Calculations on CoRuAu2 (space group I-4m2) with OFR2 yield an electronic density of states near the Fermi level (within about 0.2 eV) of 0.851 states/eV per atom, a Fermi-surface average of vF of 3.046 10⁵ m/s, an electron spin polarization in an energy window around EF of -46.20 % and a maximum atom-resolved spin moment of 2.017 μ_B.
Calculations on orthorhombic PbLuCuS3 (space group Cmcm, orthorhombic) with r2SCAN meta-GGA yield an electric field gradient (EFG) Vzz at copper nuclei of 1.51 ×10²¹ V/m², a Cu-site field-gradient asymmetry parameter of 0.86, a magnitude of the Cu quadrupole coupling constant of 8.05 MHz and a highest Cu NQR frequency of 4.49 MHz.
With r2SCAN+DMFT at 600 K with a fixed double counting, we obtain for rhombohedral ThHf2Co9 (space group R-3m, rhombohedral) (remark: with mostly assumed scattering) an electronic contribution to the thermal conductivity of the paramagnetic phase at 600 K (DMFT) of 18.7 W m⁻¹ K⁻¹.
With r2SCAN+rVV10, we obtain for LiBaCeSe3 (space group Cmcm) an energy above the hull (EAH) of 0.0 meV atom⁻¹, an energy of cohesion of 4.82 eV/atom and a ρ_calc of 5.16 g cm⁻³.
Calculations on monoclinic CaAsPN4 (space group Cc, monoclinic) with HSE06 hybrid DFT (remark: doubtful: it includes the strain energy of another functional's geometry) yield a ΔE_mix vs. Cc CaP2N4 and Cc CaAs2N4 of 12.8 meV atom⁻¹.
With GGA-PBEsol, we obtain for trigonal MnNiTe2O8 (space group P-3m1, trigonal) a ΔEf of -0.94 eV/atom.
Calculations on tetragonal Sr2FeSnO6 (space group P4/mmm, tetragonal) with r2SCAN+U yield a local magnetic moment on Fe of 3.56 μ_B.
With r2SCAN+U, we obtain for a random alloy of NiMn0.75Cu0.25F6 (space group R-3) a mixing energy of 10.9 meV atom⁻¹, an interaction parameter Ω of 0.464 eV per shared site, a total spin moment per atom of 0.50 μB per atom, a ρ_calc of 4.19 g cm⁻³ and a relative volume deviation from Vegard's law of -0.2 %.
With r2SCAN meta-GGA, we obtain for cubic Y6Mg23Zn (space group Fm-3m, cubic) a ⟨V_Bader⟩(Y) of 21.6 Å^3, a ⟨V_Bader⟩(Mg) of 24.7 Å^3 and a ⟨V_Bader⟩(Zn) of 36.0 Å^3.
Calculations on tetragonal Hf3VRu4 (space group P4/mmm, tetragonal) with r2SCAN + spin-orbit coupling yield a local orbital moment on V for spin quantisation along the a axis of -0.011 μ_B and a V orbital moment for magnetization along the b axis of -0.005 μ_B.
With r2SCAN meta-GGA, we obtain for rhombohedral CdBi2PbO6 (space group R3, rhombohedral) a ΔEf of -1.18 eV/atom.
Calculations on monoclinic MgZr2N3 (space group C2/c, monoclinic) (pH: 7) with a Pourbaix diagram (r2SCAN, with tabulated energies of ions and oxides) yield a Gibbs free energy relative to the stable Pourbaix phases at 1.23 V and pH 7 of 3.58 eV/atom, an atomic fraction lost to dissolution or gas evolution at pH 7 and 1.23 V (excluding O and H) of 67 % and a volume ratio of oxygen-containing solid products to the parent phase at pH 7 and 1.23 V of 1.0.
Experiment gives BaNbNO2 (perovskite, Pm-3m) a band gap of 1.7 eV. With r2SCAN meta-GGA, we obtain for tetragonal BaNbNO2 (space group P4mm, tetragonal) a calculated band gap of 1.83 eV.
With HSE06 hybrid DFT, we obtain for p-type carriers in hexagonal TmCuPb (space group P6_3mc, hexagonal) a peak τ-scaled power factor σS²/τ at 900 K of 0.013 ×10¹⁰ W/(m K² s).
With r2SCAN meta-GGA, we obtain for tetragonal CuInSnTe4 (space group I-4, tetragonal) a lowest Γ-point phonon frequency excluding acoustic modes (imaginary reported as negative) of 50.64 1/cm.
Calculations on monoclinic Ba4PtRe2O12 (space group C2/m, monoclinic) with r2SCAN meta-GGA yield a ΔEf of -2.36 eV/atom.